DFT results

Task: estimate the r2SCAN+U result for Ca2CoTeO6 (space group P21/c) (remark: without LO-TO splitting).
Answer: highest phonon wavenumber at q = 0 (without LO–TO splitting) 707 cm⁻¹
As measured, it has a highest zone-centre phonon of 725 cm⁻¹ (powder, 295 K, unpolarised Raman scattering).

Q: What does MACE-MPA-0+D3(BJ) (machine-learned potential) give for orthorhombic ScHTeSe (space group #36) (remark: doubtful: it relaxed to a cell whose proportions differ from the given one's by over 8%; without LO-TO splitting)?
A: The highest phonon wavenumber at q = 0 (without LO–TO splitting) is 1826 cm⁻¹.